InAg3Sr (Cm) / r2SCAN meta-GGA / average net Bader charge per Sr atom: 1.42 e / average net Bader charge per Ag atom: -0.47 e / average net Bader charge per In atom: -0.01 e
Au12Sr (I4/mmm) / r2SCAN meta-GGA / D(E_F) with spin-orbit interaction: 0.24 per eV per atom
Zn2Fe6CN (C2/m) / r2SCAN meta-GGA / principal EFG component V_zz at the N site: 0.55 ×10²¹ V/m² / quadrupole asymmetry parameter for nitrogen: 0.33 / N NQCC (absolute value): 0.270 MHz / highest-frequency N NQR line: 0.225 MHz
MgHgSe2 (I-42d) / r2SCAN+rVV10 / average net Bader charge per Mg atom: 1.65 e / average net Bader charge per Hg atom: 0.44 e / average net Bader charge per Se atom: -1.05 e
MoMnMg2O6 (P1) / r2SCAN+U and HSE06 / piezoelectric stress coefficient e_33 maximized over crystal orientation: 0.90 C/m2 / piezoelectric coefficient d_33 maximized over crystal orientation: 4.2 pC/N / highest piezoelectric d constant for shear deformation: 7.2 pC/N / hydrostatic charge coefficient d_h (absolute value): 1.7 pC/N / maximum longitudinal piezoelectric voltage coefficient g_33*: 24.7 mV m/N / max. thickness-mode k²: 1.6 %
Zn3PbSe2STe (Cm) / DFT-LDA / frequency of the lowest Γ-point optical mode (negative values denote imaginary frequencies): 53.96 cm⁻¹
Pu2RbSbS8 (Cm) / r2SCAN+rVV10 / formation energy per atom: -1.2 eV atom⁻¹
Ga2Ir2Gd (I4/mmm) / HSE06 hybrid DFT / frequency of the lowest Γ-point optical mode (negative values denote imaginary frequencies): 79.84 cm⁻¹
SnGe2N4 (Fd-3m), neutral Sn vacancy, 28-atom cell, from the pure elements / vdW-DF-cx (remark: doubtful: it includes the strain energy of another functional's geometry) / energy of formation: 7.7 eV
In9MgY2 (P4/mmm) / r2SCAN meta-GGA / spectral reflectance R(λ) at 450 nm: 75 % / spectral reflectance R(λ) at 550 nm: 78 % / spectral reflectance R(λ) at 633 nm: 79 % / spectral reflectance R(λ) at 650 nm: 79 %
Ti6CN5 (R32) / DFT (PBEsol) / bulk modulus B: 267 GPa
IrRh2CaC (P4/mmm) / r2SCAN meta-GGA / Drude plasma frequency: 4.28 eV / r.m.s. Fermi speed: 3.79 ×10⁵ m/s / product of resistivity and mean free path: 11.2 ×10⁻¹⁶ Ω m² / plasma frequency along the direction where it is lowest: 4.12 eV / maximum plasma frequency: 4.35 eV / ρλ product along the best axis: 11.2 ×10⁻¹⁶ Ω m²
Ag3K2CsSb2 (R-3m) / r2SCAN+rVV10 / elastic shear modulus: 13.1 GPa / modulus of elasticity in tension: 33.2 GPa / ν: 0.26 / crystal density: 5.09 g/cc / bulk modulus −V(∂P/∂V): 23.5 GPa / Ranganathan–Ostoja-Starzewski anisotropy index: 0.63
ZnHg2Cd2Se5 (R3m), (10-10) in-plane biaxial strain of +2.4% / r2SCAN0 (remark: doubtful: the step to a band edge, which was taken from another method's bands, may not hold here) / calculated minimum direct band gap: 1.274 eV
Zn3AuNi2Zr2Hf (Amm2) / r2SCAN meta-GGA / density of states at the Fermi level: 0.56 per eV per atom
rock-salt titanium nitride, (001) in-plane biaxial strain of +0.5% / MEAM (force field) / volume per atom: 10 A^3/atom [measured: unstrained TiN (Fm-3m): volume = 9.51 Å³/atom (diffraction)]
CsK2Ho(PO4)2 (P-3m1), Cs vacancy / r2SCAN with HSE06 band edges (remark: further charges may be stable) / zero-phonon transition energy for electron capture by the q = 0 defect: 5.23 eV / E_rel (e⁻ capture at q = 0): 1.41 eV / mean phonon energy of the q → q − 1 electron-capture transition with q = 0: 82 meV / lower-bound Huang-Rhys factor for capture of an electron by the defect with charge 0: 17.2 / classical electron capture barrier for charge state 0: 2.59 eV / luminescence peak if a centre of charge 0 captures an electron radiatively: 3.82 eV
HoTeO3Cl (Pnma) / r2SCAN meta-GGA / elastic shear modulus: 21.2 GPa / modulus of elasticity in tension: 55.1 GPa / ν: 0.30 / crystal density: 5.40 g/cc / bulk modulus −V(∂P/∂V): 37.1 GPa / Ranganathan–Ostoja-Starzewski anisotropy index: 5.6
NbTaCa4N6 (C2) / rVV10 / directional harmonic mean hole mass ⟨1/m_h*⟩⁻¹: 1.068 mₑ
SnGeSi4C4 (Cm), (010) in-plane biaxial strain of -3.6% / r2SCAN meta-GGA / volume per atom: 12 A^3/atom
Rh4MgY2Si3 (P-4m2) / r2SCAN meta-GGA / bulk modulus B: 149 GPa
Ir6Zn3ZrAl2 (Immm), +1.5% biaxial strain in the (100) plane, other dimensions held / DFT (PBEsol) / frequency of the lowest Γ-point optical mode (negative values denote imaginary frequencies): 81.85 cm⁻¹
vertical PtSe2/In2Se3-tet heterostructure of monolayers / r2SCAN+rVV10 with HSE06 band edges (remark: this method failed a lab check: barrier for holes) / valence band offset of In2Se3-tet with respect to PtSe2: 0.341 eV
Bi2Sc2Rb2S (I4/mmm) / r2SCAN+rVV10 / average net Bader charge per Rb atom: 0.72 e / average net Bader charge per Sc atom: 1.61 e / average net Bader charge per Bi atom: -1.58 e / average net Bader charge per S atom: -1.50 e
Ir2MnZr3 (Cmmm) / r2SCAN meta-GGA / calculated band gap E_g: 0.0 eV
PZT 25/75 (I4mm) / r2SCAN meta-GGA / magnetic moment per atom: 0.0 μ_B/atom
α-gadolinium metaborate / r2SCAN meta-GGA / max. phonon frequency: 1563 cm⁻¹ / highest LO phonon frequency at Γ: 1563 cm⁻¹ / first moment of the normalized phonon density of states: 604 cm⁻¹ / Debye temperature from the mean phonon frequency: 1159 K / maximum phonon gap width Δω_max: 29 cm⁻¹ / vibrational zero-point energy: 112.4 meV/atom
Al2NiRu (P4/mmm) / DFT (PBEsol) / volume per atom: 13 A^3/atom
Ca4Bi2O(001) on Sr4As2O(001) / r2SCAN+rVV10 / W_sep: 1.10 J m⁻² / shortest film–substrate distance: 3.13 Å / interfacial dipole energy: 1.15 eV
BiSmO3 (C2/m) / HSE06 hybrid DFT (remark: 4f levels left out) / calculated minimum direct energy gap: 3.60 eV
Cu4La3Ge4 (Immm) / r2SCAN meta-GGA / free-carrier plasma energy without interband screening: 2.75 eV / smallest principal value of unscreened ħω_p: 2.37 eV / lowest-energy plasmon: 14.23 eV / percentage of solar radiation absorbed by an opaque slab: 51 % / VLT (10 nm film): 23 % / width of the photon-energy range with hyperbolic dispersion: 0.00 eV
Sn2In3RhSc3 (P-62m) / r2SCAN meta-GGA / In 5p orbital occupancy per atom: 2.3 / band center ε_5p − E_F of occupied In states: -3.70 eV / Sn 5s orbital occupancy per atom: 1.3 / band center ε_5s − E_F of occupied Sn states: -8.28 eV / Sn 5p orbital occupancy per atom: 3.2 / band center ε_5p − E_F of occupied Sn states: -3.16 eV